DFT results

With G0W0@r²SCAN, we obtain for ZrCuSiAs-type ZnLaAsO (space group #129) (gap: G0W0, wavelength: 808, thickness: 500) a calculated G0W0 band gap used for the scissor correction of the spectrum of 1.61 eV. In experiments on it, the band gap is 1.5 eV (tetragonal ZrCuSiAs-type, quoted from earlier work). With G0W0@r²SCAN, we obtain for InZrCl4F (space group C2/m) (gap: G0W0, wavelength: 230, thickness: 500) a calculated G0W0 band gap used for the scissor correction of the spectrum of 4.63 eV. With G0W0@r²SCAN, we obtain for La2SeS2 (space group #62) (gap: G0W0, wavelength: 589, thickness: 500) a calculated G0W0 band gap used for the scissor correction of the spectrum of 1.71 eV. Calculations on SnHg3F6 (space group #14) (gap: G0W0, wavelength: 589, thickness: 500) with G0W0@r²SCAN yield a calculated G0W0 band gap used for the scissor correction of the spectrum of 4.58 eV.